{"formula": "BeTl2PbTe4", "sg": "Fmm2", "xc": "DFT (r2SCAN)", "formation energy per atom [eV atom⁻¹]": -0.26}
{"formula": "L12 SnPt3", "sg": "Pm-3m", "measured": "formation enthalpy -200 kJ/mol, or -0.52 eV per atom (at 298 K, by direct calorimetry)", "xc": "DFT (r2SCAN)", "formation energy per atom [eV atom⁻¹]": -0.39}
{"formula": "Co3Nb", "sg": "P6_3mc", "measured": "Co3Nb (phase not stated): formation enthalpy -14.1 kcal/mol (298 K)", "xc": "DFT (LDA)", "formation energy per atom [eV atom⁻¹]": -0.17}
{"formula": "Be2C", "sg": "Fm-3m", "measured": "formation enthalpy -117 kJ/mol (298 K, solution calorimetry in hydrochloric acid)", "xc": "DFT (r2SCAN)", "formation energy per atom [eV atom⁻¹]": -0.27}
{"formula": "PtIrCaSi2", "sg": "P4/nmm", "xc": "DFT (PBEsol)", "formation energy per atom [eV atom⁻¹]": -0.99}
{"formula": "BiSrRaSbO6", "sg": "F-43m", "xc": "hybrid DFT (HSE06)", "formation energy per atom [eV atom⁻¹]": -2.01}
{"formula": "V3CrZn4Mg24O32", "sg": "P4/mmm", "xc": "r²SCAN+U", "formation energy per atom [eV atom⁻¹]": -2.73}
{"formula": "AlInCaF6", "sg": "P312", "xc": "PET-MAD-S 1.6 (machine-learned potential)", "formation energy per atom [eV atom⁻¹]": -3.48}
{"formula": "Zr2VW3", "sg": "P4/mmm", "xc": "DFT (PBEsol)", "formation energy per atom [eV atom⁻¹]": 0.18}
{"formula": "wolframite-type MoMgO4", "sg": "P2/c", "measured": "MoMgO4 (C2/m): formation enthalpy -329.9 kcal/mol (298 K)", "xc": "DFT (r2SCAN)", "formation energy per atom [eV atom⁻¹]": -2.48}
{"formula": "KGeO6I", "sg": "P312", "xc": "hybrid DFT (HSE06)", "formation energy per atom [eV atom⁻¹]": -1.05}
{"formula": "HfVAg", "sg": "P4/nmm", "xc": "r²SCAN+SOC", "formation energy per atom [eV atom⁻¹]": 0.00}